{"formula": "tetragonal EuNiGe3", "sg": "I4mm", "xc": "PBEsol", "net magnetization [μB/atom]": 1.34, "measured": "saturation moment per atom = 1.4 μB (BaNiSn3-type tetragonal, single crystal, in a saturating field, 1.8 K, single-crystal magnetisation)"}
{"formula": "tetragonal Pb2CuBS4", "sg": "I-4", "xc": "r2SCAN", "net magnetization [μB/atom]": 0.00}
{"formula": "rhombohedral BiVF6", "sg": "R-3", "case": "on the lattice of BiCrF6", "xc": "HSE06", "net magnetization [μB/atom]": 0.25}
{"formula": "maslovite (BiPtTe)", "xc": "r2SCAN+rVV10", "net magnetization [μB/atom]": 0.00}
{"formula": "monoclinic Sc5Ge2", "sg": "C2/c", "xc": "r2SCAN", "remark": "the magnetic order is undecided", "net magnetization [μB/atom]": 0.00}
{"formula": "monoclinic VSnTiS6", "sg": "Cm", "xc": "HSE06+D3(BJ)", "net magnetization [μB/atom]": 0.11}
{"formula": "tetragonal CrSn2O6", "sg": "P4_2/mnm", "case": "-0.8% uniaxial strain along [110]", "xc": "r2SCAN", "net magnetization [μB/atom]": 0.22}
{"formula": "Cr3NiP4", "sg": "P-1", "xc": "PBEsol", "remark": "not the ground state", "net magnetization [μB/atom]": 0.23}